First-principles data

Q: What does PET-OMat-S (machine-learned potential) give for tetragonal HfTiSi in P4/nmm, tetragonal?
A: The arithmetic mean of the Voigt and Reuss shear moduli is 56.86 GPa, the Young's modulus (Voigt–Reuss–Hill average) is 149.3 GPa, the elastic tensor component C11 is 164.9 GPa, the elastic tensor component C12 is 127.8 GPa, the elastic tensor component C13 is 90.06 GPa and the elastic tensor component C33 is 260.0 GPa.

Task: estimate the r2SCAN result for hexagonal Ti4GeC2S in P-6m2, hexagonal.
Answer: ρλ figure of merit along the worst transport axis 22.8 ×10⁻¹⁶ Ω m²

Task: estimate the r²SCAN+rVV10 shifted to the HSE06 gap result for orthorhombic LaAt3 in Cmcm, orthorhombic.
Answer: calculated onset–gap separation (E_onset − E_gap) 0.59 eV, direct optical absorption onset E_onset at 10 μm⁻¹ 3.18 eV, coefficient of direct absorption for 589 nm light 0.00 per μm and η_max of an ideal 0.5 μm thick solar cell (direct transitions only) 7.1 %

Q: What does PBEsol give for tetragonal Hf3Nb5Ru4 in I4/mmm, tetragonal?
A: The lowest optical phonon frequency at Γ (imaginary shown as negative) is 78.52 cm^-1.

Task: estimate the PBEsol result for LuPd3 in Pm-3m.
Answer: volume 16.2 Å³ per atom
When it is measured, the volume is 16.43 Å³/atom (diffraction).

Q: What does rev-vdW-DF2 give for monoclinic SnV2S6 in C2/m, monoclinic (ferromagnetic)?
A: The net spin moment is 0.09 μB per atom.

Task: estimate the r²SCAN + spin-orbit coupling result for BiSeI in Pnma (remark: The undoped crystal's own electrons and holes change the coefficient by 10 μV/K or more up to 10¹⁸ per cm³ at 900 K, and the second set's often at heavier doping and lower temperature too. Those values hang on the gap, and on giving electrons and holes the same relaxation time. r2SCAN usually makes a gap too narrow. HSE06 gives these bands a gap of 1.39 eV).
Answer: equilibrium electron-hole pair density of the undoped crystal at 600 K 6.8e+15 cm⁻³ and equilibrium electron-hole pair density of the undoped crystal at 900 K 4.3e+17 cm⁻³

Task: estimate the r2SCAN result for hexagonal HoAgPb in P63mc, hexagonal.
Answer: bulk modulus B 72 GPa

Q: What does HSE06 give for a Cl interstitial defect (Cl_i) in amorphous O66.67Te33.33 (averaged over sites) (remark: this method failed its lab check; a learned potential made the glass; the carrier often lies away from the defect)?
A: The (1+/0) charge transition level above the VBM is 2.00 eV, the (1+/0) charge transition level below the CBM is 1.92 eV, the (1+/1-) charge transition level above the VBM is 1.29 eV and the (1+/1-) charge transition level below the CBM is 2.63 eV.

Q: What does PBEsol give for tetragonal NbRh in P4/mmm, tetragonal?
A: The elastic tensor component C13 is 182.9 GPa, the elastic tensor component C33 is 402.5 GPa, the elastic tensor component C44 is 119.3 GPa, the polycrystalline Poisson's ratio ν (Hill average) is 0.334, the isotropic aggregate V_P is 5.860 km s⁻¹ and the transverse acoustic velocity v_T in polycrystalline form is 2.924 km s⁻¹.

Task: estimate the r²SCAN+rVV10 result for triclinic C20H22N4O6S2 in P-1, triclinic.
Answer: bulk modulus B 15 GPa

Task: estimate the r2SCAN result for orthorhombic RhGeO4 in Cmmm, orthorhombic.
Answer: CIE 1976 lightness 50, CIELAB a* 4, b* -3 and C* 5

Task: estimate the r²SCAN+U result for triclinic Cu2MnZr8(PO4)12 in P-1, triclinic.
Answer: volume 14.3 Å³ per atom

Q: What does r²SCAN+rVV10 give for triclinic C24H16Cu4N30 in P-1, triclinic?
A: The energy cost of exfoliation per unit area (ΔE_exf) is 15.6 meV Å⁻², the exfoliation energy is 19 meV per atom, the single-layer ionization energy (IE) is 4.50 eV and the electron affinity of an isolated layer is 3.89 eV.

Q: What does HSE06 give for monoclinic Ag2P2O5F2 in C2/c, monoclinic?
A: The calculated direct gap E_g^dir is 3.94 eV and the calculated band gap in the presence of spin-orbit coupling is 3.90 eV.

Task: estimate the r²SCAN+rVV10 with HSE06 band edges result for K vacancy in K3Au3Sb2 in R-3m (site 6c at 0 0 0.42, in the growth that favours it most).
Answer: charge-state 0 formation energy (E_F at the VB maximum) 1.25 eV and charge-state -1 formation energy (E_F at the VB maximum) 1.27 eV

Q: What does r²SCAN+rVV10 give for cubic Fe3Al (110)/tetragonal Hf3Si2 (110)?
A: The work of separation is 4.06 J/m^2, the shortest nearest-neighbor distance across the interface is 2.18 Å and the contact potential is 0.38 eV.

Q: What does r²SCAN+rVV10 give for monoclinic Na3USn2Te6 in C2/m, monoclinic?
A: The formation energy relative to the convex hull is 9 meV per atom, the crystal binding energy relative to isolated atoms is 3.41 eV per atom, the crystallographic density D_x is 5.69 g cm⁻³ and the heat of formation with spin-orbit effects included is -0.803 eV per atom.

Q: What does SG4 give for CaF2-type cobalt disilicide (remark: doubtful)?
A: The DOS within ~0.4 eV of E_F is 0.322 states/eV per atom.

Q: What does r2SCAN give for tetragonal SrAu4Al8Si in P4mm, tetragonal?
A: The absorption cross section per particle volume (C_abs/V) for a small sphere immersed in water, 400 to 700 nm is 16 μm²/μm³ and the absorption cross section per particle volume (C_abs/V) for a small sphere immersed in water, 700 to 1350 nm is 7.1 μm²/μm³.

Q: What does r²SCAN + spin-orbit coupling give for braggite PdPt3S4?
A: The r²SCAN bandgap including SOC is 0.37 eV.

Task: estimate the vdW-DF-cx result for hexagonal germanium disulphide (GeS2) in P63mc, hexagonal.
Answer: energy cost of exfoliation per unit area (ΔE_exf) 19.5 meV Å⁻²

Q: What does r2SCAN give for ScNiPtZn in I-4m2?
A: The Fermi-level DOS projected onto Sc 3d orbitals (per eV per Sc atom) is 0.51, the Fermi-level DOS projected onto Ni 3d orbitals (per eV per Ni atom) is 0.23, the Fermi-level DOS projected onto Pt 5d orbitals (per eV per Pt atom) is 0.096 and the Fermi-level DOS projected onto Zn 3d orbitals (per eV per Zn atom) is 0.009.

Q: What does r2SCAN give for tetragonal La4HfN5 in I4, tetragonal?
A: The La 5d PDOS per atom integrated over occupied states is 1.5, the band center ε_5d − E_F of occupied La states is -2.94 eV, the La 4f PDOS per atom integrated over occupied states is 0.2, the band center ε_4f − E_F of occupied La states is -2.53 eV, the Hf 5d PDOS per atom integrated over occupied states is 2.0 and the band center ε_5d − E_F of occupied Hf states is -3.36 eV.

Task: estimate the r²SCAN + spin-orbit coupling result for tetragonal ordered Ba0.5Ca0.5Te2 in P4/nbm, tetragonal (remark: The undoped crystal's own electrons and holes change the coefficient by 10 μV/K or more up to 10¹⁹ per cm³ at 600 K and up to 10¹⁹ at 900 K, and the second set's often at heavier doping and lower temperature too. Those values, of which some even have their sign reversed, hang on the gap, and on giving electrons and holes the same relaxation time. r2SCAN usually makes a gap too narrow. HSE06 gives these bands a gap of 0.80 eV).
Answer: intrinsic Seebeck coefficient along the a axis at 300 K 20 uV/K, intrinsic Seebeck coefficient along the a axis at 600 K -14 uV/K, intrinsic Seebeck coefficient along the a axis at 900 K -24 uV/K, undoped c-axis Seebeck coefficient at 300 K 104 uV/K, undoped c-axis Seebeck coefficient at 600 K 41 uV/K and undoped c-axis Seebeck coefficient at 900 K -10 uV/K

Q: What does PBEsol+SOC give for rhombohedral Mo3PtSe8 in R-3, rhombohedral?
A: The DOS within ~0.4 eV of E_F is 0.545 states/eV per atom, the maximum site-projected spin moment is 1.220 Bohr magnetons and the largest absolute orbital contribution to an atom's magnetic moment is 0.021 Bohr magnetons.

Task: estimate the r2SCAN result for monoclinic SrZrGe2O7 in C2, monoclinic (remark: signs depend on the cell's orientation).
Answer: d14 coefficient 6.8 pC/N, d16 coefficient 4.5 pC/N, d21 coefficient 1.1 pC/N, d22 coefficient -2.6 pC/N, d23 coefficient -1.5 pC/N and d25 coefficient 2.9 pC/N

Q: What does r2SCAN give for tetragonal Ca5In2Sn in I4/mcm, tetragonal?
A: The absorptive part of the interband relative permittivity at 3 eV is 4.7 and the absorptive part of the interband relative permittivity at 5 eV is 5.0.

Q: What does r2SCAN give for orthorhombic ScNb5 in Cmmm, orthorhombic?
A: The EFG V_zz (Sc) is -0.64 ×10²¹ V/m², the EFG asymmetry parameter η at the Sc site is 0.72, the absolute value of the nuclear quadrupole coupling constant of scandium is 3.38 MHz and the frequency of the uppermost Sc NQR line is 0.685 MHz.

Q: What does HSE06 give for Li3TlCl6 in C2/m?
A: The calculated direct gap E_g^dir is 3.44 eV and the calculated band gap in the presence of spin-orbit coupling is 3.29 eV.

Task: estimate the r2SCAN result for tetragonal Ag2TcF6 in P42/mnm, tetragonal.
Answer: electron effective mass m* 4.70 m_e

Q: What does r²SCAN with the gap of G0W0@r²SCAN, with independent particles give for tetragonal Li3In2AlTe6 in I-42d, tetragonal (gap: G0W0, wavelength: 248, period: 100, width: 30, height: 150)?
A: The film RI at 248 nm is 2.81 and the imaginary part of the film's refractive index at 248 nm is 1.23.